DFT results

crystal & symmetry & case & method & result & experiment \\
\hline
tetragonal K$_3$NaS$_2$ & P4/nmm & - & HSEsol & calculated E$_g$^dir 3.27 eV; theoretical density 1.88 g/cc; formation energy ΔE$_{cp}$ relative to the most competing phases 33 meV/atom & - \\
hexagonal ZrRhSn & P-62m & - & r²SCAN & lowest plasma frequency ω$_p$ along any direction 0.94 eV; ω$_p$ (maximum over directions) 4.44 eV; root mean square Fermi velocity 4.92 10⁵ m/s; resistivity–mean free path product 34.7 10⁻¹⁶ Ω m²; ρλ figure of merit along the optimum axis 12.8 10⁻¹⁶ Ω m²; resistivity–mean free path product along the least favorable axis 234.9 10⁻¹⁶ Ω m² & - \\
marcasite FeS2 & Pnnm & at 5 GPa & GGA-PBEsol & distance from iron to the furthest atom in its first coordination sphere 2.194 angstrom; dilatation ΔV/V -2.668 % & - \\
K2PtCl4 & P4/mmm, tetragonal & - & r²SCAN & volume per atom 29.1 Å³/atom & volume = 29.23 Å³/atom (diffraction) \\
hexagonal Li$_3$P & - & under biaxial strain of +0.5% in the (11-20) plane & GGA-PBE & average electron effective mass 0.30 m_0 & - \\
cubic NaPaIr$_2$ & Fm-3m & (1 1 1) face & r²SCAN & surface energy per unit area 0.95 J m⁻² & - \\
4H-Ag & - & (0001) face, 12.1 Å thin film & GGA-PBE & WF 4.50 eV & Ag (phase not stated): work function = 4.26 eV (relatively uncertain value, photoemission) \\
BaNiO2 & Pmmm & - & r2SCAN+U & theoretical density 6.15 g/cc & - \\
zinc-blende ZnS & - & - & GW (G0W0@PBEsol) & calculated energy gap 3.20 eV & band gap = 3.6 eV (β, 0 K) \\
GeSi2O6 & P31 & - & HSE & calculated E$_g$^dir 6.58 eV & - \\
Cu2PtCl4F2 & C2/m & - & r2SCAN+rVV10 & theoretical density 4.58 g/cc; formation energy ΔE$_{cp}$ relative to the most competing phases 72 meV/atom; E$_{coh}$ 3.39 eV/atom & - \\
hexagonal BN & P-6m2 & free-standing 2D crystal, 3 monolayers & r2SCAN+rVV10 & cleavage energy 0.41 J m⁻² & - \\